Computed values

1. beta-Cu3Fe4V6O24: r²SCAN+U net magnetic moment 0.0 μB per atom
2. ilmenite NiTiO3 (R-3): DFT (LDA) (remark: not the ground state) net magnetic moment 0.4 μB per atom [observed: saturation moment per atom = 0.446 μB (in a saturating field, 1.5 K, pulsed-field magnetisation)]
3. Cs2BiPuO6 (Fm-3m): r²SCAN+U net magnetic moment 0.0 μB per atom
4. Ba2NiThO6 (Fm-3m): DFT (r2SCAN) net magnetic moment 0.0 μB per atom
5. CoPt (Pmma): WC (remark: not the ground state) net magnetic moment 0.0 μB per atom [observed: CoPt (tetragonal, P4/mmm): saturation moment per atom = 1.18 μB (low temperature)]
6. VMoO5 (P4/n): DFT (LDA) net magnetic moment 0.1 μB per atom
7. Sr4Bi2O (I4/mmm): r²SCAN+rVV10 net magnetic moment 0.0 μB per atom
8. DyScRu4Si2C2 (Amm2): DFT (r2SCAN) (remark: 4f moments left out) net magnetic moment 0.0 μB per atom